Calculated properties

CaInSnH (P3m1) / HISS / Debye temperature from elastic constants: 258.0 K
Y5Co2Sb (Fmmm) / r²SCAN / Y 4d contribution to N(EF) in states per eV per Y atom: 0.54 / Co 3d contribution to N(EF) in states per eV per Co atom: 0.32 / Sb 5s contribution to N(EF) in states per eV per Sb atom: 0.006 / Sb 5p contribution to N(EF) in states per eV per Sb atom: 0.066
CsReO4 (P21/c) / PBE0, of the electrons alone, at long wavelengths / birefringence: 0.024 / refr. index: 1.513
tetragonal BaIr₂GaAs (I4mm, no. 107) / r²SCAN / temperature coefficient of resistivity at 300 K: 0.35 % per K / ρ(77 K): 4.9 μΩ-cm / resistivity of a 8 nm nanowire along the most favorable of the three axes at 300 K: 32 μΩ-cm / current-weighted average electron MFP ⟨ℓ⟩ at 300 K: 13 nm / Drude relaxation time at 300 K: 21 fs / electronic heat conductivity λe at 300 K by the Wiedemann–Franz–Lorenz law: 29 W/m·K
tetragonal LaIrSi₃ (I4mm, no. 107) / r²SCAN / atomic volume: 18.1 Å^3/atom [measured: volume = 17.99 Å³/atom (diffraction)]
cubic K₂USnO₆ (Fm3̄m, no. 225) / r²SCAN shifted to the HSE06 gap + SOC / refractive index extrapolated to infinite wavelength: 1.98 / high-frequency relative permittivity: 3.92 / n at 589 nm: 2.03 / constringence: 24 / lowest photon energy with direct absorption coefficient α_dir ≥ 1 μm⁻¹: 3.56 eV / computed absorption onset relative to the band gap: 0.12 eV
Sr2CoTaO6 (Fm-3m) / r²SCAN / magnetic moment: 0.00 μ_B/atom
rhombohedral Sr₃MgCdSb₂Te₂(112̄0) surface (R3m, no. 160) / r²SCAN+rVV10 / surface formation energy: 0.74 J/m2
orthorhombic ScZr₂Au₃Al₃ (Amm2, no. 38), ε_biax = +2% in the (001) plane, all other strains zero / rSCAN / density of states within about 0.2 eV of the Fermi energy: 0.408 states/eV per atom
orthorhombic TlGa₃I₄ (Cmmm, no. 65) / HSE / computed lowest direct bandgap: 1.85 eV / computed Eg (with SOC): 1.69 eV / computed lowest direct energy gap with spin–orbit effects: 1.69 eV
monoclinic Ca₃CuRhO₆ (C2/c, no. 15) / r²SCAN / elastic tensor component C44: 54.8 GPa / elastic tensor component C55: 72.8 GPa / elastic tensor component C66: 54.5 GPa / elastic tensor component C15: 16.3 GPa / elastic tensor component C25: -4.6 GPa / elastic tensor component C35: -5.8 GPa
face-centered cubic Pt(111) on top of hexagonal WN(101̄0), coincidence cell 4 / r²SCAN+rVV10 / work of interfacial separation: 2.10 J/m2 / minimum atom–atom distance between film and substrate: 2.06 Å / work function of the film minus that of the substrate: 0.755 eV